DFT results

formula; space group; case; method; result; measured
PdLi2Sb; #216; -; DFT-PBEsol; "lowest optical phonon at the zone centre (negative if imaginary) 134.4 cm⁻¹; mean linear thermal expansion coefficient at 300 K 18.32 10⁻⁶/K; mean Grüneisen parameter at 300 K 1.741; heat capacity at constant pressure at 300 K 93.00 J/(mol K); entropy at 298.15 K 122.72 J/(mol K)"; -
AgCaSb; #62; -; r2SCAN, quasi-harmonic to first order, at constant pressure, with the electrons' part, if any; heat capacity at constant pressure at 300 K by r2SCAN 75.3 J/(mol K); -
PtBaAs; #187; -; a learned potential, harmonic, on a structure that the potential relaxed and DFT didn't; "ratio of the lowest phonon gap's upper edge to its lower (1 if there is no gap) by a learned potential 1.51; zero-point energy by a learned potential 19.9 meV per atom; vibrational entropy at 298 K by a learned potential 134.7 J/(mol K)"; -
sulvanite-type copper tantalum sulfide (Cu3TaS4); #215; -; PET-MAD, harmonic (on a structure that the potential relaxed and DFT didn't); "ratio of the lowest phonon gap's upper edge to its lower (1 if there is no gap) by a learned potential 1.25; zero-point energy by a learned potential 37.5 meV per atom; vibrational entropy at 298 K by a learned potential 255.2 J/(mol K); harmonic heat capacity at 298 K by a learned potential 180.8 J/(mol K)"; -
MgNi(CO3)2; R-3; -; PBEsol, harmonic; "ratio of the lowest phonon gap's upper edge to its lower (1 if there is no gap) by PBEsol 1.55; zero-point energy by PBEsol 107.4 meV per atom; vibrational entropy at 298 K by PBEsol 136 J/(mol K); harmonic heat capacity at 298 K by PBEsol 152 J/(mol K)"; -
B1 lead(II) sulfide (PbS); -; starting from the halite prototype; DFT (LDA); "mean linear thermal expansion coefficient at 300 K 15.99 10⁻⁶/K; mean Grüneisen parameter at 300 K 2.031; heat capacity at constant pressure at 300 K 49.48 J/(mol K); entropy at 298.15 K 85.10 J/(mol K)"; linear thermal expansion coefficient 20.2 10⁻⁶/K, Grüneisen parameter 2 (NaCl type), heat capacity 47.8 J/(mol K) (NaCl type, 300 K), standard entropy 91.2 J/(mol K) (298.15 K, evaluated compilation)
Y2ScGa6; P6/mmm; element: Sc; PBEsol, harmonic; "ratio of the lowest phonon gap's upper edge to its lower (1 if there is no gap) by PBEsol 1.06; zero-point energy by PBEsol 27.6 meV per atom; vibrational entropy at 298 K by PBEsol 335.7 J/(mol K); harmonic heat capacity at 298 K by PBEsol 213.3 J/(mol K); mean frequency of Sc's vibrations by PBEsol 150 cm⁻¹"; -
cobalt antimonate (CoSb2O6); #162; -; PBEsol, harmonic, at constant volume; harmonic heat capacity at 298 K by PBEsol 169.2 J/(mol K); -
Ca2Pt3Si5; Ibam; -; PBEsol, quasi-harmonic to first order, at constant pressure, with the electrons' part, if any; heat capacity at constant pressure at 300 K by PBEsol 232 J/(mol K); -
spinel Zr2CuS4; -; element: Cu; PBEsol, harmonic, at constant volume; harmonic heat capacity at 298 K by PBEsol 157.5 J/(mol K); -
rock-salt scandium antimonide (ScSb); #225; under an applied pressure of 1.5 GPa; DFT-PBEsol; "mean linear thermal expansion coefficient at 300 K 10.02 10⁻⁶/K; mean Grüneisen parameter at 300 K 1.426; heat capacity at constant pressure at 300 K 48.12 J/(mol K); entropy at 298.15 K 69.90 J/(mol K)"; -
TiAgIrAl; F-43m; -; DFT-PBEsol; "lowest optical phonon at the zone centre (negative if imaginary) 88.34 cm⁻¹; mean linear thermal expansion coefficient at 300 K 10.82 10⁻⁶/K; mean Grüneisen parameter at 300 K 2.286; heat capacity at constant pressure at 300 K 97.24 J/(mol K); entropy at 298.15 K 142.36 J/(mol K)"; -
Ga4Ni4Nb; #194; -; a learned potential, quasi-harmonic to first order, at constant pressure, on a structure that the potential relaxed and DFT didn't; heat capacity at constant pressure at 300 K by a learned potential 214.2 J/(mol K); -
CeNb6Ru3; C2/m; -; PET-OMat, harmonic (on a structure that the potential relaxed and DFT didn't); "ratio of the lowest phonon gap's upper edge to its lower (1 if there is no gap) by a learned potential 1; zero-point energy by a learned potential 28.9 meV per atom; vibrational entropy at 298 K by a learned potential 344 J/(mol K); harmonic heat capacity at 298 K by a learned potential 237 J/(mol K)"; -
BaLa12Ru4; Im-3; -; a learned potential, quasi-harmonic to first order, at constant pressure, on a structure that the potential relaxed and DFT didn't; heat capacity at constant pressure at 300 K by a learned potential 420 J/(mol K); -
O2-LiCoO2; P63mc; -; r2SCAN+U, harmonic, at constant volume; harmonic heat capacity at 298 K by r2SCAN+U 69.2 J/(mol K); LiCoO2 (R-3m): heat capacity 71.56 J/(mol K) (298.15 K, adiabatic calorimetry)
potassium chloride (KCl); -; -; DFT-PBEsol; "mean linear thermal expansion coefficient at 300 K 37.40 10⁻⁶/K; mean Grüneisen parameter at 300 K 1.583; heat capacity at constant pressure at 300 K 51.14 J/(mol K); entropy at 298.15 K 82.82 J/(mol K)"; linear thermal expansion coefficient 37.1 10⁻⁶/K, Grüneisen parameter 1.45 (283 K), heat capacity 51.5 J/(mol K) (298.15 K), standard entropy 82.68 J/(mol K) (298 K)
rock-salt LiCl; Fm-3m; -; DFT (LDA); "mean linear thermal expansion coefficient at 300 K 35.84 10⁻⁶/K; mean Grüneisen parameter at 300 K 1.806; heat capacity at constant pressure at 300 K 48.00 J/(mol K); entropy at 298.15 K 54.62 J/(mol K)"; linear thermal expansion coefficient 43.7 10⁻⁶/K (295 K, compiled room-temperature measurements), Grüneisen parameter 1.82, heat capacity 12 cal/(mol K) (298 K), standard entropy 59.29 J/(mol K) (NaCl type, 298 K)
cubic barium fluoride (BaF2); -; -; DFT-PBEsol; "lowest optical phonon at the zone centre (negative if imaginary) 182.1 cm⁻¹; mean linear thermal expansion coefficient at 300 K 18.10 10⁻⁶/K; mean Grüneisen parameter at 300 K 1.696; heat capacity at constant pressure at 300 K 71.64 J/(mol K); entropy at 298.15 K 95.40 J/(mol K)"; Grüneisen parameter 1.806 (fluorite, single crystal, 298 K), heat capacity 71.1 J/(mol K) (300.7 K), standard entropy 96.4 J/(mol K) (298 K)
sodium orthovanadate (Na3VO4); #62; -; a learned potential, harmonic, on a structure that the potential relaxed and DFT didn't; "ratio of the lowest phonon gap's upper edge to its lower (1 if there is no gap) by a learned potential 1.21; zero-point energy by a learned potential 62.9 meV per atom; vibrational entropy at 298 K by a learned potential 179.2 J/(mol K)"; Na3VO4 (phase not stated): standard entropy 189.6 J/(mol K) (298 K)
full-Heusler GaNi2Zr; -; -; DFT-PBEsol; "lowest optical phonon at the zone centre (negative if imaginary) 102.2 cm⁻¹; mean linear thermal expansion coefficient at 300 K 12.93 10⁻⁶/K; mean Grüneisen parameter at 300 K 2.253; heat capacity at constant pressure at 300 K 99.64 J/(mol K); entropy at 298.15 K 145.40 J/(mol K)"; -
Be2MgP2; #164; -; PET-OMAD, quasi-harmonic to first order, at constant pressure (on a structure that the potential relaxed and DFT didn't); heat capacity at constant pressure at 300 K by a learned potential 101.0 J/(mol K); -
GaB3P4; #215; -; PET-OMAD-S (machine-learned potential); "mean linear thermal expansion coefficient at 300 K 3.789 10⁻⁶/K; mean Grüneisen parameter at 300 K 0.722; heat capacity at constant pressure at 300 K 139.36 J/(mol K); entropy at 298.15 K 117.20 J/(mol K)"; -
B2 ScCd; Pm-3m; -; DFT-PBEsol; "mean linear thermal expansion coefficient at 300 K 12.49 10⁻⁶/K; mean Grüneisen parameter at 300 K 1.481; heat capacity at constant pressure at 300 K 50.20 J/(mol K); entropy at 298.15 K 80.56 J/(mol K)"; -